Nb$_3$HfO$_8$ (R$\bar{3}$m, #166) ((0001) in-plane biaxial strain of +2%, no out-of-plane cell relaxation) was studied in HSE06, where its calculated bandgap energy equals 0.00 eV.
Pt$_3$RuCa$_2$Ge$_4$ (P$\bar{4}$m2, #115) was studied in r2SCAN, where its calculated bandgap energy equals 0.00 eV.
Within r2SCAN, V4Ru5Pd (P4/mmm) is found to have a calculated bandgap energy of 0.00 eV.
Within HSE06, W2Ti (Cmmm) (on the lattice of W2Mo) is found to have a calculated bandgap energy of 0.00 eV.
Within r2SCAN+D3(BJ), SiCl4 (I-43m) (at 1 GPa) is found to have a calculated bandgap energy of 6.25 eV.
The (100) surface of Ti2Ru (I4/mmm) (6.1 Å film) was studied in HSE06, where its calculated bandgap energy equals 0.00 eV.
LaKGeS$_4$ (P2$_1$, #4) was studied in HSE06, where its calculated bandgap energy equals 3.34 eV. As measured, LaKGeS4 (P21) has a band gap of 3.4 eV (monoclinic).
Within rMS-RPBEl, Ti3Pb (Pm-3n) is found to have a calculated bandgap energy of 0.00 eV.
Within DD-r2SCANH with spin-orbit coupling, Ga$_2$Tl$_2$Se$_3$S (Fmm2, #42) is found to have a calculated bandgap energy of 1.17 eV.
Within r2SCAN+rVV10, LuLi$_3$At$_6$ (C2/m, #12) is found to have a calculated bandgap energy of 3.25 eV.
Within HSEsol, WTe2 (Pmn21) is found to have a calculated bandgap energy of 0.00 eV. As measured, WTe2 (1T' monolayer, Pmn21) has a band gap of 0.06 eV (monolayer, film, ARPES).
Within HSE12s, a (101)-oriented surface of HgAg$_2$I$_4$ (I$\bar{4}$2m, #121) (slab thickness = 5.7 Å) is found to have a calculated bandgap energy of 3.07 eV. Experimentally, HgAg2I4 (I-4) has a band gap of 2.45 eV (nanostructure, diffuse reflectance).